Simulation summary

r2SCAN gives Ta2S3 (P6322) a Ta–S nearest-neighbor distance of 2.47 Å.

r²SCAN+rVV10 gives CaHf2SnS6 (Pmc21) a density of 5.09 g/cm3, a decomposition energy ΔEd (compound minus competing phases) of 40 meV per atom and a cohesive energy of 5.40 eV atom⁻¹.

HSE06 predicts that a gallium-on-arsenic antisite defect paired with an arsenic-on-gallium antisite defect in zinc-blende gallium arsenide has a complex binding energy (p-type limit, EF = Ev, energy cost of separating the pair) of 1.28 eV, a complex binding energy (EF = Ev + Eg/2, energy cost of separating the pair) of 2.26 eV, a complex binding energy (n-type limit, EF = Ec, energy cost of separating the pair) of 1.62 eV and a complex binding energy (neutral pair from neutral constituents, energy cost of separating the pair) of 2.68 eV.

r2SCAN predicts that ZrPS (P4/nmm) has a main component Vzz of the EFG tensor at S of -2.05 ×10²¹ V/m², a S-site field-gradient asymmetry parameter of 0.00, a magnitude of the S quadrupole coupling constant of 3.44 MHz and a highest nuclear quadrupole resonance frequency of sulfur of 1.72 MHz.

r2SCAN gives Pd4Zn intermetallic (Fdd2) a formation energy of -0.2 eV atom⁻¹.

r²SCAN+U predicts that the lead chromium oxide PbCrO3 (Pm-3m) has an on-site magnetic moment m_Pb of -0.04 Bohr magnetons, an on-site magnetic moment m_Cr of 1.96 Bohr magnetons and an on-site magnetic moment m_O of -0.10 Bohr magnetons. In experiments on it, the ordered moment is 2.1 μB (cubic perovskite, for Cr).

HSE06 predicts that PtCu5 intermetallic (P2/m) has a density of electronic states g(E) within roughly 0.4 eV on either side of the Fermi level of 0.220 states/eV per atom.

r²SCAN+rVV10 gives C16H15BrN2S2 (P-1) a calculated electronic band gap of 2.9 eV.

r2SCAN gives FeCu2Ga4 intermetallic (I4/mmm) (-1% (100) biaxial strain) a min. optical phonon freq. at Γ (imag. as negative) of 70.07 cm^-1.

HSE06 gives the barium yttrium sulfide BaY2S4 (P-4m2) a calculated minimum direct band gap of 1.47 eV.

HSE06 gives C13H12ClNO (P-1) a calculated electronic band gap of 4.4 eV.

r2SCAN gives Pd2PtZn4 intermetallic (Cmmm) a C11 of 179 GPa, a C12 of 128 GPa, a C13 of 120 GPa, a C22 of 241 GPa, a C23 of 75.0 GPa and a C33 of 203 GPa.

r2SCAN gives Ba4BiO6 (R-3c) a C11 of 111 GPa, a C12 of 55.3 GPa, a C13 of 50.0 GPa, a C33 of 172 GPa, a C44 of 34.0 GPa and a C14 of 3.5 GPa.

r²SCAN+rVV10 predicts that the copper gold fluoride CuAuF5 (C2/c) has an energy offset ΔE to the next same-spin valence band of 0.00 eV.

PBEsol gives α-tin monosulfide (Pnma) (+2.4% (010) biaxial strain) (remark: doubtful: it relaxed to a cell whose proportions differ from the given one's by over 8%) a min. optical phonon freq. at Γ (imag. as negative) of 35.21 cm^-1, a mean phonon thermal conductivity κph at a temperature of 300 K of 1.884 W/m·K and an average lattice thermal conductivity of the isotopically pure crystal at 300 K of 1.917 W/m·K. As measured, unstrained SnS (Pnma) has a thermal conductivity of 1.23 W/(m K) (polycrystal, 295 K, less the electrons' part, laser flash).

r2SCAN predicts that LaEuZr2O7 (Imma) has an E_hull of 2 meV per atom, a cohesive energy of 7.05 eV atom⁻¹ and a density of 6.32 g/cm3.